r²SCAN+rVV10 run on strontium lead iodide SrPb2I6 in C2/m, No. 12 finished: hole mass m_h at 3 degrees from [10−1] = 1.6 m₀, hole mass 25° off the ab-plane normal = 1.9 m₀, hole effective mass along [010] = 2.3 m₀
r2SCAN run on anti-NiAs-type niobium nitride finished: mean atomic volume = 10.7 A^3/atom [experiment: volume = 10.55 Å³/atom (diffraction)]
r2SCAN run on Ba-Pd-Zn-Al compound Ba2PdZn6Al in R-3m, No. 166 finished: magnitude of C_Q(Pd) = 37.2 MHz, highest-frequency Pd NQR line = 11.2 MHz, electric field gradient V_zz at Zn = -6.78 ×10²¹ V/m², Zn quadrupolar asymmetry parameter η_Q = 0.02, magnitude of C_Q(Zn) = 20.0 MHz, highest-frequency Zn NQR line = 6.00 MHz
r²SCAN + spin-orbit coupling run on In3AlSb4 in I-42m, electrons (remark: The undoped crystal's own electrons and holes change the coefficient by 10 μV/K or more up to 10¹⁸ per cm³ at 900 K, and the second set's often at heavier doping and lower temperature too. Those values hang on the gap, and on giving electrons and holes the same relaxation time. r2SCAN usually makes a gap too narrow. HSE06 gives these bands a gap of 0.64 eV) finished: maximum power factor divided by relaxation time at 300 K with a Seebeck coefficient magnitude of at least 100 μV/K = 0.67 ×10¹⁰ W/(m K² s)
r2SCAN run on barium iridium osmium oxide BaIrOsO6 in Imma, No. 74 finished: Os–O nearest-neighbor distance = 1.86 angstrom, Ir–O nearest-neighbor distance = 1.94 angstrom, Ba–O nearest-neighbor distance = 2.91 angstrom
HSE06 run on cubic titanium trialuminide, indium atom occupying an aluminum lattice site (In_Al), substituted fraction x = 1/24 finished: energy of substitution = 0.84 eV
r2SCAN run on thallium plutonium oxide TlPuO4 in P21/c, No. 14 finished: effective mass of holes in the a direction = 2.2 m₀, hole effective mass along [010] = 4.5 m₀, hole effective mass m_h* normal to the (001) plane = 8.1 m₀
r2SCAN run on potassium actinium uranium oxide K3AcU2O9 in P-3m1, No. 164 finished: electric field gradient V_zz at Ac = -17.6 ×10²¹ V/m², Ac quadrupolar asymmetry parameter η_Q = 0.00, electric field gradient V_zz at U = 12.6 ×10²¹ V/m², U quadrupolar asymmetry parameter η_Q = 0.00
PBEsol run on Br2ClRb3 in P-3m1, No. 164 finished: lowest q = 0 optical phonon frequency ν_opt (minus sign if imaginary) = 47.18 cm-1, ⟨ε_∞⟩ = 2.529, n_∞ (orientational average) = 1.590, birefringence Δn (n_e − n_o) = -0.001
HSE06 run on Bi2IO4Sm in P4/mmm, No. 123, hole transport finished: 900 K Seebeck coefficient when doped to 1e+18 carriers per cubic centimeter = 730 μV/K, 900 K Seebeck coefficient when doped to 1e+19 carriers per cubic centimeter = 532 μV/K, 900 K Seebeck coefficient when doped to 1e+20 carriers per cubic centimeter = 335 μV/K, 900 K Seebeck coefficient when doped to 1e+21 carriers per cubic centimeter = 156 μV/K
r²SCAN+rVV10 and r²SCAN run on ZrTiS6 in Pm finished: elastic constant C11 = 110 GPa, elastic constant C12 = 22.7 GPa, elastic constant C13 = 11.3 GPa, elastic constant C22 = 164 GPa, elastic constant C23 = 17.5 GPa, elastic constant C33 = 54.4 GPa
r²SCAN+rVV10 run on HfSTe in C2/m, No. 12 finished: elastic constant C44 = 42.6 GPa, elastic constant C55 = 5.4 GPa, elastic constant C66 = 0.2 GPa, elastic constant C15 = -0.1 GPa, elastic constant C25 = -0.3 GPa, elastic constant C35 = -1.8 GPa
r²SCAN+rVV10 run on film of CuSe2(001) [Pnnm] on ZrO2(111) [Fm-3m], lattice match 3 (remark: this method failed a lab check: work of separation) finished: ideal work of separation = 0.628 J/m2
r²SCAN+rVV10 with HSE06 band edges run on film of Ga2O3(0001) [R-3c] on GaSb(111)A [F-43m] finished: band offset VBM(Ga2O3) − VBM(GaSb) = -4.16 eV, band offset CBM(Ga2O3) − CBM(GaSb) = -0.14 eV
HSE06 run on calcium tantalum nitride CaTa4N6 in Cmcm, No. 63 finished: calculated energy gap including spin-orbit interaction = 0.00 eV
PBEsol run on TiRh3 in Pm-3m, Y substituting for Rh, 1 in 24 finished: energy of substitution = 1.10 eV
SevenNet-l3i5 (machine-learned potential) run on magnesium lanthanum gallium nitride MgLa2GaN in P4/mmm, No. 123 (remark: without LO-TO splitting) finished: highest-frequency Γ mode without LO–TO splitting = 401 cm-1
PET-OMat-S+D3(BJ) (machine-learned potential) run on Ga2SeTe in P63mc, No. 186 finished: formation energy = -0.41 eV atom⁻¹
HSE06 run on erbium silver silicide ErAgSi in P-62m, No. 189 finished: undoped electrical conductivity over relaxation time at 300 K = 41 ×10¹⁸ per Ω m s, undoped electrical conductivity over relaxation time at 600 K = 44 ×10¹⁸ per Ω m s, undoped electrical conductivity over relaxation time at 900 K = 49 ×10¹⁸ per Ω m s
r2SCAN run on Sc-Mg-Ni compound Sc2Mg3Ni2 in Cmmm, No. 65, (111)-oriented surface, NSP calculation finished: γ_surf = 1.14 J/m2
r²SCAN+rVV10 run on C18H10Ca2CuO14 in P-1, No. 2 finished: elastic constant C44 = 32.7 GPa, elastic constant C55 = 11.7 GPa, elastic constant C66 = 13.9 GPa, elastic constant C14 = -1.2 GPa, elastic constant C15 = 2.1 GPa, elastic constant C16 = -2.9 GPa
r²SCAN+U run on AgNiScF6 in P-31c finished: electron density-of-states effective mass = 0.40 m₀, conduction band effective density of states N_c at 300 K = 6.4e+18 per cm³, energy difference from the first conduction band to the next with the same spin = 0.40 eV, energy offset to the CBM of the other spin channel = 0.06 eV, hole effective mass = 13 m₀, valence-band density-of-states effective mass = 21 m₀
r²SCAN+U run on lanthanum nickel iridium oxide LaNiIrO6 in P312, No. 149 finished: total magnetic moment per atom = 0.00 Bohr magnetons per atom
r2SCAN run on Al5C3N(11-20) surface in P63mc, No. 186, Al5C3N-terminated, with Al5C3N beneath finished: γ_surf = 1.85 J/m2
r²SCAN+rVV10 and r²SCAN run on barium tin telluride BaSn2Te3 in P-3m1, No. 164 finished: frequency of the strongest IR mode = 24 cm-1, IR intensity of the most intense mode = 1303 km/mol, total integrated IR intensity = 2700 km/mol, highest polar LO phonon frequency = 144 cm-1
HSE06 + spin-orbit coupling run on CaNbO2N in Pmc21, electrons finished: 300 K Seebeck coefficient when doped to 1e+18 carriers per cubic centimeter = -599 μV/K, 300 K Seebeck coefficient when doped to 1e+19 carriers per cubic centimeter = -402 μV/K, 300 K Seebeck coefficient when doped to 1e+20 carriers per cubic centimeter = -223 μV/K, 300 K Seebeck coefficient when doped to 1e+21 carriers per cubic centimeter = -94 μV/K
r²SCAN+rVV10 run on AgBr4Cl2CuRb2 in I4/mmm, No. 139 finished: mean atomic volume = 27.3 A^3/atom
r2SCAN run on lanthanum rhodium silicide LaRh2Si2 in P4/nmm, No. 129 finished: plasma energy = 4.06 eV, RMS Fermi velocity = 4.21 ×10⁵ m/s, product of resistivity and mean free path = 13.7 ×10⁻¹⁶ Ω m², min. plasma freq. = 2.06 eV, ω_p,max = 4.75 eV, ρλ product along the best axis = 10.2 ×10⁻¹⁶ Ω m²
HSE06 run on strontium hafnium oxide Sr6HfO8 in Fm-3m, No. 225, (100)-oriented surface, Sr2HfO4-terminated, with O beneath, from the bulk band edges finished: surface EA = 0.12 eV
r²SCAN+rVV10 run on C13H16O4S2 in P21, No. 4 finished: energy above the hull (EAH) = 204 meV/atom, crystal binding energy relative to isolated atoms = 4.67 eV atom⁻¹, mass per unit volume = 1.49 g cm⁻³
r2SCAN run on V-Cr compound V3Cr7 in C2/m, No. 12 finished: logarithmic volume derivative of the magnetic moment = 2.45, K = 117 GPa
EAM (force field) run on Ta-Au compound TaAu5 in C2/m, No. 12, pressure: 12 GPa (remark: doubtful: it relaxed to a cell whose proportions differ from the given one's by over 8%) finished: lowest q = 0 optical phonon frequency ν_opt (minus sign if imaginary) = 39.21 cm-1